DFT results

At the HSE06+BSE level, YHf2NbO8 (space group I-4) (at the lattice parameters of ScHf2NbO8) shows a binding energy E_bind of the lowest momentum-direct exciton of 0.713 eV and an index of refraction at 589 nm (excitons included) of 2.270.

At the G0W0+BSE level, C2HgN2Se2 (space group P21/c) shows a binding energy E_bind of the lowest momentum-direct exciton of 1.042 eV, a lowest bright exciton energy of 3.919 eV and an index of refraction at 589 nm (excitons included) of 2.018.

At the HSE06+BSE level, Hf3SiO8 (space group I-42m) shows a binding energy E_bind of the lowest momentum-direct exciton of 0.806 eV, a lowest bright exciton energy of 6.093 eV and an index of refraction at 589 nm (excitons included) of 2.118.

According to HSE06+BSE, CsBH2F2 (space group P1) has a binding energy E_bind of the lowest momentum-direct exciton of 2.284 eV, a lowest bright exciton energy of 5.364 eV and an index of refraction at 589 nm (excitons included) of 1.510.

According to G0W0+BSE, scheelite-type CaMoO4 (space group I41/a) has a binding energy E_bind of the lowest momentum-direct exciton of 1.371 eV, a lowest bright exciton energy of 4.436 eV and an index of refraction at 589 nm (excitons included) of 2.048. As measured, it has a refractive index of 1.97 (powellite, at 589 nm, single listed index).

At the HSE06+BSE level, hafnium germanate (space group I-4m2) shows a binding energy E_bind of the lowest momentum-direct exciton of 0.542 eV and an index of refraction at 589 nm (excitons included) of 2.064.

According to HSE06+BSE, Ba3WO6 (space group Fm-3m) (at 15 GPa) has a binding energy E_bind of the lowest momentum-direct exciton of 0.619 eV, a lowest bright exciton energy of 3.471 eV and an index of refraction at 589 nm (excitons included) of 2.164.

According to HSE06+BSE, α-divanadium pentoxide (space group Pmmn) (+1.5% biaxial strain parallel to (100)) has a binding energy E_bind of the lowest momentum-direct exciton of 1.292 eV and a lowest bright exciton energy of 2.983 eV.

According to HSE06+BSE, indium orthoniobate (space group P2/c) has a binding energy E_bind of the lowest momentum-direct exciton of 0.540 eV, a lowest bright exciton energy of 4.465 eV and an index of refraction at 589 nm (excitons included) of 2.316.

At the HSE06+BSE level, CH4N2Se (space group Pnma) (on the lattice of CH4N2S) shows a binding energy E_bind of the lowest momentum-direct exciton of 1.087 eV, a lowest bright exciton energy of 3.258 eV and an index of refraction at 589 nm (excitons included) of 2.094.

At the HSE06+BSE level, RbLi2BrCl2 (space group Immm) (uniaxial strain ε = -1.6% along [010]) shows a binding energy E_bind of the lowest momentum-direct exciton of 0.859 eV, a lowest bright exciton energy of 5.290 eV and an index of refraction at 589 nm (excitons included) of 1.830.

At the HSE06+BSE level, scheelite SrWO4 (space group I41/a) (+3% uniaxial strain along [110], other dimensions held) shows a binding energy E_bind of the lowest momentum-direct exciton of 1.888 eV, a lowest bright exciton energy of 4.540 eV and an index of refraction at 589 nm (excitons included) of 1.924. In the lab, unstrained SrWO4 (I41/a) shows a refractive index of 1.8618 (at 589 nm, in the basal plane).

At the HSE06+BSE level, tellurium(VI) fluoride (space group Im-3m) (under 8 GPa pressure) shows a binding energy E_bind of the lowest momentum-direct exciton of 3.377 eV, a lowest bright exciton energy of 5.365 eV and an index of refraction at 589 nm (excitons included) of 1.502.

At the HSE06+BSE level, Cs2RbInF4 (space group P2/m) shows a binding energy E_bind of the lowest momentum-direct exciton of 1.225 eV, a lowest bright exciton energy of 3.252 eV and an index of refraction at 589 nm (excitons included) of 1.913.

At the HSE06+BSE level, salt of tartar (space group P21/m) shows a binding energy E_bind of the lowest momentum-direct exciton of 2.462 eV and an index of refraction at 589 nm (excitons included) of 1.605. Experimentally, K2CO3 (monoclinic) has a refractive index of 1.426 (at 589 nm, lower of two listed indices).

At the HSE06+BSE level, CsAcSeTe (space group R3m) (uniaxial strain ε = -2.4% along [0001]) shows a binding energy E_bind of the lowest momentum-direct exciton of 0.379 eV, a lowest bright exciton energy of 2.672 eV and an index of refraction at 589 nm (excitons included) of 2.681.

At the HSE06+BSE level, Lu2MoO6 (space group I-42m) (remark: doubtful) shows a binding energy E_bind of the lowest momentum-direct exciton of 1.592 eV, a lowest bright exciton energy of 4.269 eV and an index of refraction at 589 nm (excitons included) of 2.051.

At the HSE06+BSE level, thortveitite-type scandium digermanate (space group C2/m) shows a binding energy E_bind of the lowest momentum-direct exciton of 0.922 eV, a lowest bright exciton energy of 5.498 eV and an index of refraction at 589 nm (excitons included) of 1.955. Measurements on it find a refractive index of 1.847.

According to HSE06+BSE, double perovskite Sr2ZnMoO6 (space group I4/m) has a binding energy E_bind of the lowest momentum-direct exciton of 1.156 eV, a lowest bright exciton energy of 3.174 eV and an index of refraction at 589 nm (excitons included) of 2.269.

At the HSE06+BSE level, RbSeO4F (space group P-1) shows a binding energy E_bind of the lowest momentum-direct exciton of 4.809 eV and a lowest bright exciton energy of 3.893 eV.

According to HSE06+BSE, krypton (space group Im-3m) has a binding energy E_bind of the lowest momentum-direct exciton of 2.034 eV, a lowest bright exciton energy of 6.608 eV and an index of refraction at 589 nm (excitons included) of 1.472. When Kr (solid, Fm-3m) is measured, the exciton binding energy is 1.53 eV (depends on the exciton model applied) and the refractive index is 1.367 (at 589 nm, 67 K).

According to HSE06+BSE, magnesium hexafluorogermanate (space group P-31c) has a binding energy E_bind of the lowest momentum-direct exciton of 2.586 eV, a lowest bright exciton energy of 6.433 eV, a strong-absorption edge at α = 10 × 10⁴ cm⁻¹ of 6.303 eV, a R(589 nm) of 3.869 % and a refractive index at 589 nm of 1.490.

At the HSE06+BSE level, ZnGaF5 (space group Immm) (uniaxial strain ε = +1.5% along [100]) shows a binding energy E_bind of the lowest momentum-direct exciton of 1.330 eV and an index of refraction at 589 nm (excitons included) of 1.532.

At the G0W0+BSE level, TlSbF6 (space group R-3m) shows a binding energy E_bind of the lowest momentum-direct exciton of 2.083 eV, a lowest bright exciton energy of 6.451 eV and an index of refraction at 589 nm (excitons included) of 1.563.

At the HSE06+BSE level, Rb2AgAsF6 (space group Fm-3m) (at the lattice parameters of Rb2AgRuF6) shows a binding energy E_bind of the lowest momentum-direct exciton of 1.605 eV, a lowest bright exciton energy of 3.795 eV and an index of refraction at 589 nm (excitons included) of 1.845.

At the HSE06+BSE level, KAlSiO4 (space group I-4) (-1.5% biaxial strain in the (001) plane, other dimensions held) shows a binding energy E_bind of the lowest momentum-direct exciton of 1.103 eV, a R(589 nm) of 5.408 % and a refractive index at 589 nm of 1.606. In experiments on unstrained KAlSiO4 (kaliophilite), the refractive index is 1.532 (at 589 nm).

According to HSE06+BSE, AlB4N5 (space group I-4m2) (-2.25% biaxial strain in the (001) plane, other dimensions held) has a binding energy E_bind of the lowest momentum-direct exciton of 0.390 eV and an index of refraction at 589 nm (excitons included) of 2.138.

According to HSE06+BSE, LaYTa2O8 (space group I-4) (remark: doubtful) has a binding energy E_bind of the lowest momentum-direct exciton of 1.135 eV, a lowest bright exciton energy of 5.428 eV and an index of refraction at 589 nm (excitons included) of 2.070.

According to HSE06+BSE, RbCsMgBrCl3 (space group I4mm) (+3% biaxial strain in the (001) plane, other dimensions held) has a binding energy E_bind of the lowest momentum-direct exciton of 0.969 eV, a lowest bright exciton energy of 4.704 eV and an index of refraction at 589 nm (excitons included) of 1.792.

According to HSE06+BSE, Be2BO3H (space group R-3c) has a binding energy E_bind of the lowest momentum-direct exciton of 1.413 eV, a lowest bright exciton energy of 6.359 eV and an index of refraction at 589 nm (excitons included) of 1.667.

According to HSE06+BSE, α-calcium difluoride (input symmetry Immm) has a binding energy E_bind of the lowest momentum-direct exciton of 1.393 eV, a lowest bright exciton energy of 8.194 eV and an index of refraction at 589 nm (excitons included) of 1.579. In the lab, it shows an exciton binding energy of 1 eV (single crystal, from exciton peak to conduction band bottom, spectra accuracy about 0.6 eV, X-ray emission/quantum yield spectra) and a refractive index of 1.434 (at 589 nm).

At the HSE06+BSE level, C4H8N10O8 (space group P-1) (under 6 GPa pressure) shows a binding energy E_bind of the lowest momentum-direct exciton of 1.689 eV and a lowest bright exciton energy of 2.437 eV.